film of Fm-3m platinum(100) on Pnnm ruthenium diphosphide (101) by r2SCAN+rVV10 (remark: this method failed a lab check: work of separation) => interfacial work of separation 3.77 J m⁻²
intermetallic CoRh2Ir (Pmmm) by r2SCAN meta-GGA => resistivity × MFP, worst axis 10.1 ×10⁻¹⁶ Ω m²
Rb2P2S6 (Immm) by r2SCAN+rVV10 => maximum phonon frequency 693 cm-1, frequency of the highest longitudinal optical (LO) mode at the Γ point 693 cm-1, mean vibrational frequency 233 cm-1, θ_D (from mean phonon frequency) 447 K, largest phonon band gap 103 cm-1, ZPVE 43.3 meV per atom
zirconium palladium silicide ZrPdSi (Pnma), (100) surface, Zr termination above Pd by r2SCAN meta-GGA => isotropic surface stress f (tensile positive) 0.0 N/m
cobalt manganese oxide CoMn2O6 (P-31m) by r2SCAN+U+rVV10 => valence band effective density of states N_v at 300 K 6e+20 cm^-3, energy separation to the next valence band of the same spin 0.00 eV, depth of the opposite-spin valence-band top below the VBM 0.13 eV
strontium ruthenium osmium phosphide SrRuOsP2 (I-4m2) by r2SCAN meta-GGA => absorption cross section per unit volume of a small sphere in water from 400 to 700 nm 16 μm²/μm³, absorption cross section per unit volume of a small sphere in water from 700 to 1350 nm 6.7 μm²/μm³
In2Sn3S7 (P21/m), holes by r2SCAN + spin-orbit coupling (remark: The undoped crystal's own electrons and holes change the coefficient by 10 μV/K or more up to 10¹⁸ per cm³ at 600 K and up to 10¹⁹ at 900 K, and the second set's often at heavier doping and lower temperature too. Those values hang on the gap, and on giving electrons and holes the same relaxation time. r2SCAN usually makes a gap too narrow. HSE06 gives these bands a gap of 1.02 eV) => thermoelectric power at 300 K and a carrier density of 1e+18 cm⁻³ 518 μV K⁻¹, thermoelectric power at 300 K and a carrier density of 1e+19 cm⁻³ 321 μV K⁻¹, thermoelectric power at 300 K and a carrier density of 1e+20 cm⁻³ 135 μV K⁻¹
rubidium potassium uranium bromide Rb2KUBr8 (P2/m) by r2SCAN+U => valence-band hole effective mass at an angle of 2° to c 1.8 m₀, effective mass of holes at 2° to the bc-plane normal 28 m₀
intermetallic Hf3Zn2 (P4/mmm) by r2SCAN meta-GGA => imaginary part of the interband dielectric function at 3 eV 15, imaginary part of the interband dielectric function at 5 eV 7.0
amorphous Si27As7Sb8Se58 (at.%) by r2SCAN+rVV10 (remark: a learned potential made the glass; this method failed its lab check; its conductivities tend to be low) => Allen–Feldman thermal conductivity κ_AF at 300 K 0.150 W m⁻¹ K⁻¹, heat diffusivity at 300 K 0.122 mm²/s
cubic perovskite SrSnO3 by G0W0 with spin-orbit coupling => theoretical energy band gap 3.81 eV [measured: SrSnO3 (Pnma): band gap = 3.9 eV (powder, 295 K, UV-Vis-NIR reflectance)]
NaAsP2O8 (C2/m) by r2SCAN meta-GGA => mean Bader effective charge Q_B of Na 0.92 e, mean Bader effective charge Q_B of As 3.05 e, mean Bader effective charge Q_B of P 3.87 e, mean Bader effective charge Q_B of O -1.46 e
calcium rhodium indium germanide Ca3RhIn3Ge2 (P-62m) by PBEsol+DMFT => largest local d moment surviving at long times in the paramagnet 0.049 Bohr magnetons, maximum equal-time d-shell moment 1.091 Bohr magnetons, quasiparticle mass enhancement 1.017
MgV2O2F8 (C2/m) by r2SCAN+rVV10 => mean on-site force constant Φ_ii of Mg 179 N/m, mean on-site force constant Φ_ii of V 763 N/m, mean on-site force constant Φ_ii of O 337 N/m, mean on-site force constant Φ_ii of F 159 N/m
HfPoSe4 (P2/m) by r2SCAN+rVV10 => volume per atom 27.6 Å³/atom
Mg2GeO4 (Imma), Li_Mg defect, 4e Wyckoff site, (x, y, z) = (0, 0.25, 0.64) by DD-RSH-CAM (remark: further charges may be stable) => acceptor ionization energy (0/-) 2.55 eV, acceptor level (0/-) below E_c 4.36 eV
tantalum palladium telluride Ta2PdTe6 (C2/m) by r2SCAN+rVV10 => Pd–Te nearest-neighbor distance 2.62 Å, Ta–Te nearest-neighbor distance 2.80 Å
Gd0.75Y1.25O3 (Ia-3), configurationally random alloy by r2SCAN meta-GGA => ⟨d_NN(Y–O)⟩ 2.29 Å, ⟨d_NN(Gd–O)⟩ 2.32 Å
intermetallic Au2InBi (Pm) by r2SCAN meta-GGA => CIELAB lightness 90, CIELAB a* (+ red, − green) 1, CIELAB b* 2, CIE 1976 a,b chroma 2
Pd6Sn2Ge (P-62m) by r2SCAN meta-GGA => absorption cross section per unit volume of a small sphere in water from 400 to 700 nm 16 μm²/μm³, absorption cross section per unit volume of a small sphere in water from 700 to 1350 nm 5.8 μm²/μm³
Mg2MnNbN4 (P2/m) by r2SCAN meta-GGA => Mn 3d orbital occupancy per atom 5.1, DOS-weighted average of E − E_F over occupied Mn 3d states -3.96 eV, Nb 4d orbital occupancy per atom 3.0, DOS-weighted average of E − E_F over occupied Nb 4d states -5.16 eV, N 2p orbital occupancy per atom 4.5, DOS-weighted average of E − E_F over occupied N 2p states -4.25 eV
scandium iron phosphide ScFe2P2 (I4/mmm) by r2SCAN meta-GGA => mean Bader effective charge Q_B of Sc 1.63 e, mean Bader effective charge Q_B of Fe 0.02 e, mean Bader effective charge Q_B of P -0.83 e
intermetallic Ba3AuGa (Fmmm) by r2SCAN meta-GGA => total DOS at the Fermi energy calculated with SOC 0.83 per eV per atom
intermetallic Nb3Al2 (I4/mmm) by the RPA on formation and cohesion (on r2SCAN's orbitals) => formation energy in the random phase approximation -0.205 eV atom⁻¹, E_coh (RPA) 5.67 eV atom⁻¹
NaAg2AsS4 (I-42m) by r2SCAN meta-GGA => m_e* 0.30 m₀
junction between barium zirconate and Pb0.5Ba0.5HfO3 grown on SrZr0.5Hf0.5O3(001) by a dielectric-dependent hybrid + spin-orbit coupling => ΔE_v (BaZrO3 relative to Pb0.5Ba0.5HfO3) -0.847 eV, theoretical energy gap of BaZrO3 5.293 eV, theoretical energy gap of Pb0.5Ba0.5HfO3 4.372 eV
TmCrB4 (Pbam) by r2SCAN meta-GGA => mean Bader effective charge Q_B of Tm 1.71 e, mean Bader effective charge Q_B of Cr 0.89 e, mean Bader effective charge Q_B of B -0.65 e
TlInSiS4 (Pnma) by r2SCAN+rVV10 => electron mass parallel to the c-axis 0.58 m₀, effective electron mass in the b direction 0.97 m₀, electron effective mass along a 2.3 m₀
copper magnesium iodide Cu2MgI4 (I-42m), (101) surface by r2SCAN+rVV10 => surface ionization potential 5.53 eV
strontium silver copper fluoride Sr2AgCuF8 (P-1) by r2SCAN meta-GGA => elastic stiffness constant C45 -7.5 GPa, elastic stiffness constant C46 1.3 GPa, elastic stiffness constant C56 -7.9 GPa
hafnium vanadium oxide HfVO4 (C2/m), 300 K by r2SCAN+U => median free path ℓ of the phonons that carry heat 55 nm, v_median of heat-carrying phonons 2.8 km s⁻¹, median lifetime of heat-carrying phonons 15 ps
lanthanum aluminum nitride LaAlN2 (Pnma) by r2SCAN meta-GGA => volume per atom 14.5 Å³/atom